According to r2SCAN, FeRh2Pt in P4/mmm has a shear modulus of 126 GPa, a Young's modulus of 324 GPa, a Poisson ratio of 0.28, a density of 13.7 g/cm³, a hydrostatic bulk modulus of 248 GPa and a universal anisotropy index of 0.59. According to SevenNet-0 (machine-learned potential), Ti5Co4Ag in P4/mmm has an elastic constant C44 of 35.01 GPa, a Poisson's ratio (Hill average) of 0.421, a longitudinal speed of sound in a polycrystal of 5.089 km/s, a transverse speed of sound in a polycrystal of 1.884 km/s and an elastic Debye temperature of 263.7 K. According to r2SCAN, Sr4Pt9Al13 in P-6m2 has a reflectance (450 nm) of 58 %, a reflectance (550 nm) of 65 %, a reflectance (633 nm) of 66 % and a reflectance (650 nm) of 67 %. According to r2SCAN+rVV10, Ni (111) [Fm-3m]/SrCuAs (0001) [P63/mmc] has a shortest distance across of 2.92 Å and an interface dipole of 2.76 eV. At the r2SCAN with the gap of HSE06, with independent particles level, Rb2CdSnTe4 in I-42m shows a highest principal long-wave refractive index of 2.71 and an energy of the single oscillator that stands for its dispersion of 4.2 eV. At the r2SCAN level, Mg3BN3 in P63/mmc (-3% biaxial strain in the (0001) plane) shows a volume of 12 Å³ per atom. When unstrained Mg3BN3 (P63/mmc) is measured, the volume is 12.46 Å³/atom (diffraction). According to rev-vdW-DF2, Rh3InBi2 in P63/mcm has a volume of 21 Å³ per atom. At the SevenNet-l3i5 (machine-learned potential) level, Ca2HfSe4 in I4/mmm shows a lowest optical phonon at the zone centre (negative if imaginary) of -76.45 cm⁻¹. According to r2SCAN, MnInCr4Se8 in F-43m (at 600 K) has a cubic forces at classical thermal displacements percent of harmonic of 27, a four phonon percent of heat carrying phonons scattering of 9 and a tunnelling percent of conductivity of 7. According to PBEsol with spin–orbit coupling, C15 LaPt2 in Fd-3m has a resistivity rise at 300 K of 0.35 % per K, a resistivity at 77 K of 7.8 μΩ cm, a resistivity of 8nm wire along best of three axes at 300 K of 63 μΩ cm, a current weighted mean free path at 300 K of 7.8 nm, a Drude lifetime at 300 K of 18 fs and an electronic thermal conductivity by Wiedemann Franz at 300 K of 19 W/(m K). According to r2SCAN, Ti2Cu in I4/mmm has a width of the hyperbolic range of photon energy of 0.00 eV, a chroma C* of 6, a lightness L* of 83, a redness a* of -4, a yellowness b* of 5 and a least plasma energy over polarisations of 3.21 eV. At the r2SCAN+rVV10 level, Im-3m Li(111) on Pnma MgB4(100) shows a shortest distance across of 2.15 Å. At the r2SCAN level, Sc5Ni2Si in I4/mcm shows a net magnetic moment of 0.0 μB per atom. According to r2SCAN+U, NaPuSn2Cl8 in P-1 has an other spins edge below the valence band top of 0.32 eV and an other spins edge above the conduction band bottom of 1.43 eV. According to r2SCAN+rVV10, C12H8Br2O in Ccc2 has a mean Bader basin volume (C) of 10.5 Å³, a mean Bader basin volume (H) of 6.2 Å³, a mean Bader basin volume (O) of 14.9 Å³ and a mean Bader basin volume (Br) of 39.6 Å³. At the r2SCAN+rVV10 level, KF·4H2O in P21/c shows an elastic constant (C11) of 33.7 GPa, an elastic constant (C12) of 16.7 GPa, an elastic constant (C13) of 17.5 GPa, an elastic constant (C22) of 31.5 GPa, an elastic constant (C23) of 18.0 GPa and an elastic constant (C33) of 35.5 GPa. According to r2SCAN, a (11-1)-oriented surface of GaRuO4 in P21/c (O-terminated, with GaRuO2 beneath) has a moment within spheres of topmost atoms (Ru) of 1.11 μB. At the HSE06 with spin–orbit coupling level, electrons in C2H3CuN4S in P21/c (remark: The electrons are so heavy that they may hop rather than move in bands, which the calculation assumes) shows a Seebeck coefficient at 600 K (doping 1e+18 per cm³) of -799 μV/K, a Seebeck coefficient at 600 K (doping 1e+19 per cm³) of -600 μV/K, a Seebeck coefficient at 600 K (doping 1e+20 per cm³) of -402 μV/K and a Seebeck coefficient at 600 K (doping 1e+21 per cm³) of -200 μV/K. According to r2SCAN, Ti3TaIn2 in P4/mmm has a resistivity times mean free path along worst axis of 185 ×10⁻¹⁶ Ω m². According to r2SCAN, Ba3PdAg in Cmcm has a mean Bader charge (Ba) of 1.01 e, a mean Bader charge (Pd) of -1.65 e and a mean Bader charge (Ag) of -1.39 e. According to r2SCAN+rVV10 with HSE06 band edges, P21/c La2Si2O7(001) on R-3 CaSnF6(01-12) has a valence offset (film less substrate) of 3.58 eV and a conduction offset (film less substrate) of 2.56 eV. According to r2SCAN, CaHgSn in P63mc has a resistivity at 300 K of 69 μΩ cm. At the PBEsol level, Zn4PbGeO8 in F-43m shows a volume of 11 Å³ per atom. At the r2SCAN+rVV10 level, Pnnm OsSb2(110) on F-43m AlSb(110) shows a work of separation of 0.77 J/m², a shortest distance across of 2.73 Å and an interface dipole of -0.20 eV.